Simulation summary

Compound & Space group & Case & Method & Result & experimental value \\
\hline
cobalt hydride (Co2H) & Pnnm & transition: Curie & PBE linear response, Monte Carlo & Curie temperature by linear response 1423 K & - \\
cesium iron telluride (CsFeTe2) & I-4m2 & - & r2SCAN linear response, Monte Carlo & Néel temperature by linear response 428 K & - \\
lithium yttrium telluride (LiYTe2) & P3m1 & - & r2SCAN+rVV10 & magnetic moment 0.0 μB per atom & - \\
cesium thorium bromide (Cs2ThBr6) & Fm-3m & compare: mixture & DFT-PBE & volume in PBE 43.14 Å³ per atom; formation energy in PBE -1.866 eV per atom & - \\
lanthanum lutetium sulfide (LaLuS3) & Cmcm & - & r2SCAN+rVV10 & density 5.83 g/cm³; energy above competing phases -11 meV/atom; cohesive energy 6.08 eV/atom & - \\
AlBPSb & P3m1 & - & PET-OMAD-S (machine-learned potential) & lowest optical phonon at the zone centre (negative if imaginary) 80.74 cm⁻¹ & - \\
In2S3 & Cc & - & DFT-PBEsol & volume 25 Å³ per atom & In2S3 (R-3c): volume = 21.83 Å³/atom (diffraction) \\
ordered Zn0.25Cd0.75Se & P-43m & - & DFT-PBEsol & bulk modulus 55 GPa & - \\
cesium indium bismuth hydride (Cs2InBiH2) & Imm2 & - & r2SCAN+rVV10 & density 5.34 g/cm³; energy above competing phases -43 meV/atom; cohesive energy 2.31 eV/atom & - \\
Ti-Fe-Co compound Ti4Fe3Co5 & P-6m2 & - & DFT-r2SCAN & formation energy -0.2 eV per atom & - \\
RbVCl3 & P63/mmc & transition: Néel & r2SCAN+U fit to orders, mean field & mean-field Néel temperature by the fit to orders 486 K & - \\
SrPb(BO3)2 & R-3 & - & DFT-HSE06 & calculated least direct gap 4.35 eV & - \\